Simulation summary

Within PBE, cubic zinc sulfide (+3% (001) biaxial strain, out-of-plane dimension fixed) is found to have a calculated lowest direct bandgap of 1.901 eV. Measurements on unstrained ZnS (zincblende, F-43m) find a band gap of 3.54 eV (300 K, direct).
Within GW (G₀W₀@PBE), O3-NaScO2 (+2% (0001) biaxial strain) is found to have a calculated lowest direct bandgap of 6.690 eV.
InBN2 in P-4m2 (+1% biaxial strain in the (001) plane, other dimensions held) was studied in B3LYP, where its calculated lowest direct bandgap equals 2.420 eV.
wurtzite boron nitride (pressure: 10 GPa) was studied in GFN1-xTB (tight binding), where its calculated lowest direct bandgap equals 9.853 eV. Experimentally, BN (hexagonal (layered), P63/mmc) has a smallest direct gap of 6.42 eV (film, 300 K, photocurrent excitation spectroscopy).
cubic rubidium antimonide was studied in HSE06@PBE, where its calculated lowest direct bandgap equals 1.361 eV. Experiment gives it a band gap of 1.0 eV (cubic, Li3Bi type, p-type).
Within HSE06@PBE, Ba3HfSn2O9 in P4/mmm is found to have a calculated lowest direct bandgap of 3.534 eV.
Within r²SCAN, PbHCl in P4/nmm (lattice fixed to that of PbFCl) is found to have a calculated lowest direct bandgap of 2.722 eV.
Within PBE+D3(BJ), wurtzite CdS in P63mc (+1% biaxial strain in the (0001) plane) is found to have a calculated lowest direct bandgap of 1.344 eV. As measured, unstrained CdS (wurtzite, P63mc) has a band gap of 2.53 eV (300 K).
Within HSE06@PBE, InAlN2 in P3m1 (-3.6% (10-10) biaxial strain) is found to have a calculated lowest direct bandgap of 2.168 eV. As measured, Al0.5In0.5N (alloy, wurtzite, P63mc) has an optical gap of 2.56 eV (film, sputtered on sapphire, degenerate n-type 10^20-10^21 cm-3, Burstein-Moss shifted).
TiSnS4 in P-6m2 (on the lattice of WSnS4) was studied in HSE03, where its calculated lowest direct bandgap equals 1.170 eV.
Within GW (G₀W₀@PBE), brucite MgH2O2 (shear strain of +6.75% between the [0001] and [1-100] directions) is found to have a calculated lowest direct bandgap of 7.410 eV.
InAl2PAs2 in I-4m2 (+0.75% (001) biaxial strain) was studied in B3LYP, where its calculated lowest direct bandgap equals 2.450 eV.
MgZn7O8 in Pm was studied in HSE06+D4, where its calculated lowest direct bandgap equals 2.666 eV.
VFeSb in F-43m (pressure: 6 GPa) was studied in GW (G₀W₀@PBE), where its calculated lowest direct bandgap equals 1.045 eV.
galena (lead sulfide) (uniaxially strained by +2% along [110]) was studied in PBE, where its calculated lowest direct bandgap equals 0.299 eV. Measurements on unstrained PbS (rocksalt, Fm-3m) find a smallest direct gap of 0.41 eV (300 K).
Within GW (G₀W₀@PBE), YSeH in P-6m2 is found to have a calculated lowest direct bandgap of 2.990 eV.
NaInSe2 in R-3m (pressure: 4 GPa) was studied in HSE06@PBE, where its calculated lowest direct bandgap equals 2.151 eV.
HfSi2O6 in C222 was studied in PBE0, where its calculated lowest direct bandgap equals 7.679 eV.
NaNbS2 in P63/mmc (lattice fixed to that of NaNbSe2) was studied in PBE0@PBE, where its calculated lowest direct bandgap equals 2.163 eV.
Within r²SCAN, MgCd4ZnS6 in P3m1 (-2.4% (10-10) biaxial strain) is found to have a calculated lowest direct bandgap of 1.878 eV.
Within HSE06@PBE, LiI (lithium iodide) in Fm-3m (-0.75% (001) biaxial strain) is found to have a calculated lowest direct bandgap of 5.485 eV. Experimentally, unstrained LiI (rock salt, Fm-3m) has a band gap of 6.1 eV (mostly low-temperature values).
InGaB2N4 in I-4 was studied in mBJ, where its calculated lowest direct bandgap equals 3.850 eV.
HfSnSi2O8 in I-4m2 was studied in LDA, where its calculated lowest direct bandgap equals 2.520 eV.
Within HSE06@PBE, LiBGeS4 in I-4 is found to have a calculated lowest direct bandgap of 4.058 eV.
Within LAK, Al3AsSb2 in P3m1 (uniaxially strained by -3% along [0001]) is found to have a calculated lowest direct bandgap of 0.952 eV.
Within PBEsol, zinc-blende GaAs in F-43m (+1.2% uniaxial strain along [110]) is found to have a calculated lowest direct bandgap of 0.325 eV. When unstrained GaAs (cubic, F-43m) is measured, the band gap is 1.42 eV (direct).
Within BLYP, delafossite CuGaO2 in R-3m is found to have a calculated lowest direct bandgap of 1.221 eV. When CuGaO2 (Pna21) is measured, the optical gap is 1.47 eV (at an unstated temperature, by diffuse reflectance, on a powder).
zinc-blende cadmium oxide was studied in r2SCAN+D4 (remark: doubtful: the gap is so narrow that the bands may be crossed or inverted), where its calculated lowest direct bandgap equals 0.046 eV. Measurements on CdO (rock salt, Fm-3m) find a smallest direct gap of 2.3 eV.
The (11-20) surface of CsCd4As3 in R-3m (9.0 Å film) was studied in r²SCAN, where its calculated lowest direct bandgap equals 0.596 eV.
the (11-20) InAl2Sb3 surface in P3m1 (t_film = 6.7 Å) was studied in HSE06@PBE, where its calculated lowest direct bandgap equals 0.946 eV.
Within PBE0, chalcopyrite copper gallium telluride is found to have a calculated lowest direct bandgap of 1.735 eV. Experimentally, CuGaTe2 (I-42d) has a band gap of 1.24 eV (chalcopyrite, direct).
Within r2SCAN+rVV10, δ-HAlO2 in Pmn21 (+1.5% (001) biaxial strain) is found to have a calculated lowest direct bandgap of 6.607 eV.